DFT results

Task: estimate the PBEsol result for Lu4O4H3F in Pm.
Answer: static dielectric constant 14.5

Q: What does r²SCAN+U give for VTi<sub>2</sub>Sr<sub>3</sub>O<sub>9</sub> in C2/m, #12?
A: The field gradient Vzz (Ti) is 2.05 ×10²¹ V/m², the field gradient's asymmetry (Ti) is 0.03, the quadrupole coupling size (Ti) is 12.2 MHz, the highest NQR line (Ti) is 2.62 MHz, the field gradient Vzz (V) is 3.41 ×10²¹ V/m² and the field gradient's asymmetry (V) is 0.02.

Task: estimate the r2SCAN result for ZnPt<sub>2</sub>Fe in I4/mmm, #139.
Answer: mean Bader charge (Fe) 0.90 e, mean Bader charge (Pt) -0.75 e and mean Bader charge (Zn) 0.60 e

Task: estimate the r²SCAN+rVV10 with HSE06 band edges result for H at an interstitial site in GaTeF in Pm, #6 (Δμ at the growth limit of lowest defect ΔH<sub>f</sub>).
Answer: formation energy with Fermi level in mid gap 1.07 eV

Q: What does r2SCAN give for hole self-trapping in Cs<sub>3</sub>IO<sub>5</sub> in Cmcm, #63?
A: The trapping energy is 0.91 eV, the level above valence band is 2.25 eV and the distortion energy is 1.34 eV.

Q: What does r2SCAN give for Ga<sub>2</sub>Pt<sub>2</sub>MgY in P-3m1, #164?
A: The mean Bader basin volume (Y) is 15.2 Å³, the mean Bader basin volume (Mg) is 5.5 Å³, the mean Bader basin volume (Pt) is 28.0 Å³ and the mean Bader basin volume (Ga) is 16.2 Å³.

Q: What does r²SCAN+rVV10 give for tungsten difluoride dioxide (WO<sub>2</sub>F<sub>2</sub>) in Cmcm, #63?
A: The volume is 12.4 Å³/atom.

Q: What does r2SCAN give for the (0001) surface of V3S4 in P63/m (ending in V3S4 over V3S4)?
A: The work function is 5.08 eV.

Q: What does r²SCAN+rVV10 give for CdAs2 in P41212 (at 300 K)?
A: The lattice thermal conductivity (a) is 4.1 W/(m K), the lattice thermal conductivity (b) is 4.1 W/(m K) and the lattice thermal conductivity (c) is 3.7 W/(m K).

Task: estimate the r²SCAN+rVV10 result for HgC4N3H5Cl2 in P21/m.
Answer: elastic constant (C11) 27.1 GPa, elastic constant (C12) 8.5 GPa, elastic constant (C13) 11.0 GPa, elastic constant (C22) 38.3 GPa, elastic constant (C23) 11.1 GPa and elastic constant (C33) 29.5 GPa

Q: What does r²SCAN+U give for sarcopside Fe3(PO4)2 in P21/c?
A: The mean on site force constant (Fe) is 156 N/m, the mean on site force constant (P) is 985 N/m and the mean on site force constant (O) is 330 N/m.

Task: estimate the HSE06 result for the complex formed by Ti on the Mg site and the O vacancy in magnesia (MgO) (remark: shallow levels aren't counted).
Answer: lowest stable charge -1 e

Task: estimate the r²SCAN+rVV10 result for CuAuSn2Se4 in Fmm2.
Answer: elastic constant (C11) 90.0 GPa, elastic constant (C12) 39.3 GPa, elastic constant (C13) 26.3 GPa, elastic constant (C22) 98.7 GPa, elastic constant (C23) 36.4 GPa and elastic constant (C33) 26.5 GPa

Q: What does r2SCAN give for ScCoSi3 in Cmmm (remark: metallic, and in good metals electrons carry most of the heat)?
A: The bulk over shear modulus is 1.74, the longitudinal sound speed is 7.68 km/s, the transverse sound speed is 4.38 km/s, the mean sound speed is 4.86 km/s, the Debye temperature is 586 K and the minimum lattice thermal conductivity is 1.5 W/(m K).

Q: What does r²SCAN+U give for RuAl<sub>2</sub>O<sub>6</sub> in P4<sub>2</sub>/mnm, #136?
A: The largest atomic moment is 1.37 μB, the magnetisation is 0.28 T, the size of the spin polarisation at Fermi level is 80 % and the lead of parallel spins over the best other order is 28 meV per magnetic atom.

Task: estimate the r2SCAN result for HfInCuTe<sub>2</sub>S in Cmcm, #63.
Answer: volume 25.0 Å³/atom

Task: estimate the r²SCAN+rVV10 result for SbH<sub>4</sub>PO<sub>4</sub>F<sub>6</sub> in C2/c, #15.
Answer: nearest neighbours (H–O) 0.98 Å, nearest neighbours (P–O) 1.54 Å, nearest neighbours (H–F) 1.67 Å and nearest neighbours (Sb–F) 1.89 Å

Task: estimate the r2SCAN result for FeMgY<sub>2</sub> in P4/mmm, #123.
Answer: theoretical band gap 0.00 eV

Q: What does r²SCAN+rVV10 give for fibrous red phosphorus (evaluated at temperature T = 300 K)?
A: The median speed (heat carriers along the worst direction) is 0.97 km/s and the median lifetime (heat carriers along the worst direction) is 22 ps.

Q: What does r²SCAN+rVV10 with HSE06 band edges give for perovskite CaSnO<sub>3</sub>(010) on TiO<sub>2</sub>(112) (I4<sub>1</sub>/amd)?
A: The valence offset (film less substrate) is 0.515 eV and the conduction offset (film less substrate) is 1.13 eV.

Q: What does r²SCAN+rVV10 give for BeTe(110) on top of AlInP<sub>2</sub>(112) [zincblende (110)]?
A: The work of separation is 1.57 J/m², the shortest distance across is 2.14 Å and the interface dipole is 0.00654 eV.

Task: estimate the r²SCAN+U result for MnVP<sub>2</sub>O<sub>8</sub>F<sub>2</sub> in P-1, #2.
Answer: formation energy -2.44 eV/atom

Q: What does HSE06 give for W<sub>2</sub>BiEuO<sub>9</sub> in Pnma, #62?
A: The volume is 14.1 Å³/atom.
In experiments on it, the volume is 13.99 Å³/atom (293 K, diffraction).

Q: What does r2SCAN give for AlMn<sub>5</sub>Cr<sub>4</sub> in P4/mmm, #123?
A: The permittivity at 633 nm (ε1) is 4.9 and the permittivity at 633 nm (ε2) is 13.

Task: estimate the r²SCAN+rVV10 result for La4IrTe2Se in P2/m.
Answer: field gradient Vzz (Se) 0.81 ×10²¹ V/m² and field gradient's asymmetry (Se) 0.40

Task: estimate the r²SCAN+rVV10 result for aluminium oxychloride (AlOCl) in Pca2<sub>1</sub>, #29 (evaluated at temperature T = 300 K).
Answer: cubic forces at classical thermal displacements percent of harmonic 16, four phonon percent of heat carrying phonons scattering 19 and tunnelling percent of conductivity 3

Task: estimate the r2SCAN result for Ir<sub>4</sub>RuNb<sub>5</sub> in P4/mmm, #123.
Answer: unscreened plasma energy of free electrons 6.92 eV, least unscreened plasma energy over polarisations 5.79 eV, lowest plasmon 13.06 eV, sunlight absorbed by an opaque piece 35 %, daylight through a 10 nm film 13 % and width of hyperbolic range 0.00 eV

Task: estimate the r2SCAN result for Mn2CoB2 in P4/mbm.
Answer: nearest neighbours (B–B) 1.79 Å, nearest neighbours (Co–B) 2.21 Å and nearest neighbours (Mn–B) 2.22 Å

Q: What does HSE06 give for WRh<sub>2</sub>O<sub>6</sub> in P4<sub>2</sub>/mnm, #136?
A: The theoretical smallest direct gap is 1.345 eV.

Q: What does r2SCAN give for GaRhZr<sub>2</sub> in P2<sub>1</sub>/m, #11?
A: The mean Bader charge (Zr) is 1.51 e, the mean Bader charge (Rh) is -1.94 e and the mean Bader charge (Ga) is -1.08 e.

Q: What does r²SCAN and r²SCAN+rVV10 give for Au3NbTe2Se2 in Cmm2?
A: The refractive indices for light polarised (along a) is 3.057, the refractive indices for light polarised (along b) is 3.037 and the refractive indices for light polarised (along c) is 2.968.

Q: What does r2SCAN give for La2IrSn4 in Amm2?
A: The absorption of a small sphere in water (400 to 700 nm) is 14 μm²/μm³ and the absorption of a small sphere in water (700 to 1350 nm) is 6.4 μm²/μm³.